According to r²SCAN, MnTi6Se2 (P-62m, no. 189) has a ρλ product along the least favorable axis of 37.5 ×10⁻¹⁶ Ω m² and a spin polarization of the current of 32 %.
At the HSE level, LiBi2RuO6 (P21/c) shows a calculated Eg^dir of 1.57 eV.
At the r²SCAN level, Ni9TiSi2 (P4/mmm, no. 123) shows a Ti 3d projected DOS at the Fermi level (states/eV per Ti atom) of 0.088, a Ni 3d projected DOS at the Fermi level (states/eV per Ni atom) of 0.47 and a Si 3p projected DOS at the Fermi level (states/eV per Si atom) of 0.12.
At the r²SCAN level, GdK3Sb2O6 (P-3m1, no. 164) shows a site-resolved magnetic moment (Gd) of 6.85 μ_B.
According to r2SCAN+rVV10, Ac2PmNa3Te6 (C2/m, no. 12) has an effective mass of holes in a direction inclined at 20° to [10−1] of 0.49 m₀, a m*h,b of 1.8 m₀ and an effective mass of holes in a direction inclined at 22° to [101] of 1.9 m₀.
According to r2SCAN with HSE06 band edges, Cl at the O position in epsilon-bismuth oxide (8e site at (0.13, 0.06, 0.83), most favorable growth conditions for the defect) has a defect formation energy with EF halfway between the VBM and CBM of 1.25 eV.
According to LAK, MgBa2S2I2 (I4/mmm, no. 139) has a reciprocal of the direction-averaged inverse hole effective mass of 0.925 m₀.
According to HSE, InAsSe (Pnma, no. 62) has a calculated band gap Eg of 1.4 eV.
According to r²SCAN, AlNb2TiB8 (P6/mmm, no. 191) has an average net Bader charge per Ti atom of 1.52 e, an average net Bader charge per Nb atom of 1.37 e, an average net Bader charge per Al atom of 2.35 e and an average net Bader charge per B atom of -0.83 e.
According to r2SCAN+rVV10 shifted to the HSE06 gap, InYSe2 (R3m, no. 160) has a calculated onset energy in excess of the band gap Eg of 1.31 eV, an E_onset (direct absorption, α = 10/μm) of 2.38 eV, a direct optical absorption coefficient α at λ = 589 nm of 0.00 per μm and a η_max of an ideal 0.5 μm thick solar cell (direct transitions only) of 5.3 %.
When unstrained SnS2 (P-3m1) is measured, the highest zone-centre phonon is 339 cm⁻¹ (single crystal, room-temperature far-infrared reflectivity). At the HSE06+D3 level, 4H-SnS2 (P63mc) (+5.4% shear strain between [0001] and [1-100]) (remark: without LO-TO splitting) shows a maximum zone-center phonon frequency (no LO-TO splitting) of 372 cm-1.
According to r²SCAN, a dilute V solute in hexagonal SnMn3 (remark: it replaces Mn; with a chemical potential of 0.0 eV for the replaced atom) has a solution energy relative to the elemental solute of -0.33 eV.
According to r²SCAN, Sn12InMg6 (R-3, no. 148) has a Sn 5p orbital occupancy per atom of 2.7 and an EF-referenced center of mass of the occupied Sn 5p partial DOS of -3.03 eV.
At the r2SCAN+U level, a neutral Fe monovacancy in FeBa2F6 (Cmce, no. 64) (Fe-rich limit) (remark: Another defect let the crystal relax to a form that is 7 meV per atom lower, so the crystal is unstable at 0 K, and these numbers are for the undistorted form) shows a change in net magnetisation of -2 μ_B.
At the r²SCAN level, CsCl-type AuTm shows a color coordinate L* of 73, a redness (a*) of 13, a colour coordinate b* of 15 and a C*ab of 20.
According to HSE06 + SOC, electrons in langasite (La3Ga5SiO14) (P3, no. 143) has a largest ratio of power factor to scattering time at 300 K of 2.7 ×10¹⁰ W/(m K² s), a largest ratio of power factor to scattering time at 600 K of 8.5 ×10¹⁰ W/(m K² s) and a largest ratio of power factor to scattering time at 900 K of 16 ×10¹⁰ W/(m K² s).
According to r2SCAN with HSE06 band edges, a Pb-on-Li antisite in octalithium plumbate (Li8PbO6) (R-3, no. 148) (6c site at fractional coordinates (0, 0, 0.35), growth optimized for forming this defect) (remark: further charges may be stable) has a defect formation energy with EF halfway between the VBM and CBM of 1.92 eV.
According to r2SCAN+rVV10, BiAgYb (P6_3mc, no. 186) has a first-neighbor distance r(Ag–Bi) of 2.88 Å and a first-neighbor distance r(Yb–Ag) of 3.11 Å.
As measured, CdS (zincblende, F-43m) has a band gap of 2.53 eV. At the GW (G0W0@r2SCAN) level, cadmium sulfide (CdS) (P6_3mc, no. 186) shows a calculated band gap Eg of 2.4 eV.
At the HSE level, Sn at the Si position in amorphous Si3N4 (average over sites) (remark: this method failed its lab check in oxides; a learned potential made the glass) shows a (0/-) charge transition level above the VBM of 2.75 eV, a (0/-) charge transition level below the CBM of 1.45 eV, a (-/2-) charge transition level above the VBM of 2.43 eV, a (-/2-) charge transition level below the CBM of 1.78 eV, a (0/2-) charge transition level above the VBM of 2.59 eV and a (0/2-) charge transition level below the CBM of 1.62 eV.
According to HISS, RhSi2 (Fm-3m, no. 225) has a bulk modulus B of 189 GPa.
According to TASK, ordered Ba0.5Sr0.25Ca0.25S (P2/m, no. 10) has a reciprocal of the direction-averaged inverse hole effective mass of 0.751 m₀.
According to r²SCAN, In2Pt9Cr (P4/mmm, no. 123) has a first-neighbor distance r(Cr–Pt) of 2.74 Å, a Pt–Pt nearest-neighbor distance of 2.74 Å and a first-neighbor distance r(Pt–In) of 2.81 Å.
According to r2SCAN+rVV10, AlScBa2Se5 (Cmc2_1, no. 36) has a spontaneous polarization of 28.3 μC/cm², an upper limit of the energy barrier to polarisation reversal of 169 meV/atom, an upper bound on the polar well depth of 158 meV/atom, an upper bound on the ideal switching field of 86.6 MV/cm and an energy of the nonpolar reference structure relative to the polar phase of 158 meV/atom.
According to r²SCAN, ErRu2P2 (I4/mmm) has an Er 5d projected DOS at the Fermi level (states/eV per Er atom) of 0.39, a Ru 4d projected DOS at the Fermi level (states/eV per Ru atom) of 0.45 and a P 3p projected DOS at the Fermi level (states/eV per P atom) of 0.13.
According to r2SCAN+rVV10, C14H23NOSi (P-1, no. 2) has an electron DOS effective mass of 1.1 m₀, a 300 K effective density of conduction-band states NC of 2.8e+19 cm^-3, an energy separation between the two lowest conduction bands of 0.23 eV, a mh* of 2.9 m₀, a hole density-of-states effective mass of 3.4 m₀ and an effective density of states for holes at T = 300 K of 1.6e+20 cm^-3.
At the r²SCAN level, a (10-11)-oriented surface of Al4AuCaGe2 (R-3m, no. 166) (top layer a half layer of Ca, then Al) shows a Ca surface-atom displacement along the outward normal, referenced to the slab center of -0.18 Å.
According to r²SCAN, Ga2AuBaGe (I4mm, no. 107) has a density ρ of 8.00 g/cc, an energy relative to competing phases of -22 meV/atom, a cohesive energy (E_coh) of 3.59 eV/atom and a total DOS at the Fermi energy of 0.33 per eV per atom.
According to GGA-PBEsol, a (010) film of Pt5Cr (roughly 12 Å in thickness, outermost Pt sites occupied by Ni) has a magnetic moment per atom of 0.2 Bohr magnetons per atom.
According to MGGAC, SnHfO4 (P-3m1, no. 164) has an effective mass of electrons of 0.47 m₀.
According to r2SCAN+rVV10, SnSr2GeSe5 (Cmc2_1, no. 36) has a ΔEf of -1.3 eV/atom.
At the r²SCAN level, ordered IrIn0.5Al0.5 (P4/mmm, no. 123) (remark: without LO-TO splitting) shows a maximum zone-center phonon frequency (no LO-TO splitting) of 360 cm-1.